PBEsol run on Sr4PbTeSe4 (space group I4/m) finished: static ε_r = 20.1
r²SCAN shifted to the HSE06 gap run on RbSbB2O6 (space group Cc) finished: direct absorption onset at α = 1 μm⁻¹ = 5.49 eV, theoretical optical absorption onset relative to E_g = 0.62 eV, direct absorption onset at α = 10 μm⁻¹ = 6.12 eV, α_dir(589 nm) = 0.00 per μm, ideal solar cell efficiency η (thickness L = 0.5 μm, direct absorption) = 0.0 %
HSE06 run on AgInTeS (space group I-42d), configurationally random alloy finished: theoretical electronic band gap E_g with SOC included = 0.99 eV, theoretical bandgap bowing coefficient b = 0.60 eV
r²SCAN+rVV10 run on La2Au2Bi (space group P4/mbm) finished: DOS at the Fermi level = 0.44 per eV per atom
r2SCAN run on Sr3PdIn3Sn2 (space group P-62m) finished: average Sr Bader charge = 1.34 e, average Pd Bader charge = -1.05 e, average In Bader charge = -0.15 e, average Sn Bader charge = -1.25 e
HSE06+BSE run on La2ScInO6 (space group R-3), same cell size and shape as La2AlInO6 (remark: doubtful) finished: lowest direct exciton binding energy = 0.596 eV, lowest bright exciton energy = 5.659 eV, index of refraction at 589 nm (excitons included) = 2.108
r²SCAN+rVV10 shifted to the HSE06 gap run on F (space group Cmce) finished: refractive index n (λ → ∞) = 1.39, clamped-ion dielectric permittivity ε(∞) = 1.94, refractive index at 589 nm = 1.40, long-wavelength birefringence = 0.348, Δn at 589 nm = 0.362, Abbe's number = 62
PBEsol run on Mg2Ga (space group P4/nmm), same cell size and shape as Mg2Si finished: bulk resistivity × MFP, c direction = 15.82 10⁻¹⁶ Ω m²
HSE06 run on UTi2O6 (space group C2/m) (remark: doubtful: it includes the strain energy of another functional's geometry) finished: enthalpy of formation = -3.41 eV per atom; vs experimental value: formation enthalpy -2978 kJ/mol, or -3.429 eV per atom (for the composition U₀.₉₇Ti₂.₀₃O₆, at 298 K, by oxide melt solution calorimetry)
HSE06 run on Na4P2S6 (space group C2/m) finished: theoretical band gap = 3.85 eV
r²SCAN+rVV10 with HSE06 band edges run on niobium diantimonide (10-1)/hafnium diselenide (0001) stack (remark: this method failed a lab check: a barrier's change between two metals on one substrate) finished: n-type Schottky barrier height = 0.25 eV, p-type Schottky barrier height = 0.75 eV
r²SCAN with spin–orbit coupling run on CdGeN2 (space group I-42d), conduction-band electrons finished: absolute Seebeck coefficient S(T = 900 K) at doping level N = 1e+18 cm⁻³ = -397 μV/K, absolute Seebeck coefficient S(T = 900 K) at doping level N = 1e+19 cm⁻³ = -209 μV/K, absolute Seebeck coefficient S(T = 900 K) at doping level N = 1e+20 cm⁻³ = -75 μV/K
HSE06 run on Nb3Rh (space group Cmcm) finished: D(E) averaged from about 0.2 eV below to about 0.2 eV above E_F = 0.433 states/eV per atom
r2SCAN run on ordered Nb3In0.5Ga0.5 (space group Pm-3), uniaxial strain ε = +1.2% along [111] (remark: doubtful: the cells may differ in a second way, such as a distortion that only some of them made, so their differences needn't come from the stated change) finished: shortest Nb–neighbor distance in the first coordination shell = 2.548 angstrom, longest Nb–X distance (X = first-shell neighbor) = 3.273 angstrom
r²SCAN shifted to the HSE06 gap run on Fr2KAl3F12 (space group R-3m) finished: refractive index n (λ → ∞) = 1.45, clamped-ion dielectric permittivity ε(∞) = 2.12, refractive index at 589 nm = 1.46, long-wavelength birefringence = 0.003, Δn at 589 nm = 0.003, Abbe's number = 110
PBEsol run on Ca4ZnTe4S (space group Immm) finished: hole effective mass m_h* harmonically averaged over directions = 0.371 m₀
PET-MAD-S 1.6 (machine-learned potential) run on TaMo6 (space group I4/mmm) finished: atomic volume = 16.1 Å³ per atom
HSE06 with spin–orbit coupling run on AlAs0.6875P0.3125–In0.25Ga0.75P heterointerface, (110) orientation, at the in-plane lattice constant of GaAs finished: electron barrier from AlAs0.6875P0.3125 into In0.25Ga0.75P = 0.178 eV, hole barrier from AlAs0.6875P0.3125 into In0.25Ga0.75P = -0.262 eV, theoretical band gap E_g of AlAs0.6875P0.3125 = 1.983 eV, theoretical band gap E_g of In0.25Ga0.75P = 1.899 eV
r2SCAN run on CaAu2GaAl (space group P4/nmm) finished: electric field gradient V_zz at Ca = 1.05 ×10²¹ V/m², EFG asymmetry (Ca) = 0.00, magnitude of e²qQ/h at the Ca site = 1.03 MHz, highest-frequency Ca NQR line = 0.221 MHz, electric field gradient V_zz at Ga = -3.00 ×10²¹ V/m², EFG asymmetry (Ga) = 0.00
LDA run on Mn6Mo2W (space group Fmmm) (remark: doubtful) finished: magnetic moment = 1.07 μB/atom
r2SCAN run on Cd on GaSb(110) finished: interface energy = 0.44 J m⁻²
r²SCAN+U run on MgCoF6 (space group R-3), at 300 K finished: lattice thermal conductivity κ_L of an individual 100 nm crystallite along the a axis = 5.8 W/mK, b-axis κ_ph within one 100 nm crystallite = 5.8 W/mK, lattice thermal conductivity along the c axis within a single 100 nm grain = 7.7 W/mK
r2SCAN run on Rh2CrSb (space group I4/mmm) finished: DOS at the Fermi level = 0.56 per eV per atom
r²SCAN+rVV10 run on Cs3BiSe3 (space group P213) finished: Cs-projected mean phonon frequency = 55 cm-1, Bi-projected mean phonon frequency = 82 cm-1, Se-projected mean phonon frequency = 106 cm-1
r²SCAN+rVV10 run on Ag3In2GaSe6 (space group C2) finished: linear pressure coefficient of E_g = 30.5 meV/GPa, theoretical band-gap deformation potential dE_g/d ln V = -1.70 eV, theoretical slope of the minimum direct gap vs. ln(V/V_0) = -1.70 eV, inverse volume compressibility = 55.8 GPa
PBEsol+DMFT run on SrCr2As2 (space group I4/mmm), neutral native chromium interstitial (Cr_i), calculated in a cell of 25 atoms (remark: not the ground state) finished: highest long-lived on-site d-electron moment in the paramagnetic (PM) phase = 3.270 μB, max. d-shell μ_inst = 3.584 μB
r2SCAN run on Cs2Al2Sb2O7 (space group P-3m1) finished: vibrational frequency with the highest IR intensity = 710 cm-1, infrared intensity I_IR of the strongest IR-active phonon = 4234 km/mol, total integrated IR intensity = 7169 km/mol, highest polar LO phonon frequency = 1036 cm-1
r2SCAN run on Sr2CuRuO6 (space group Cm) finished: hull distance = 31 meV per atom, E_coh per atom = 4.98 eV per atom, calculated density = 6.08 g/cm3
PBEsol run on Ta2CuAl (space group I4/mmm) finished: basal-plane ρλ = 8.333 10⁻¹⁶ Ω m², bulk resistivity × MFP, c direction = 29.37 10⁻¹⁶ Ω m², isotropic Poisson ratio (VRH) = 0.328
r²SCAN+rVV10 run on La3GdO (space group Pm-3m) finished: interband ε_2 at 0.5 eV = 83, interband ε_2 at 0.75 eV = 62, interband ε_2 at 1 eV = 46, interband ε_2 at 1.25 eV = 37, interband ε_2 at 1.5 eV = 29, interband ε_2 at 2 eV = 16
r²SCAN+rVV10 run on Dy6CoTe2 (space group P-62m) finished: ρλ product along the least favorable axis = 46.3 ×10⁻¹⁶ Ω m², current spin polarization = 35 %
r2SCAN run on BaGa2Ge2 (space group Cmcm) finished: L* = 79, CIE 1976 a* coordinate = 2, yellowness (b*) = -2, C* = 3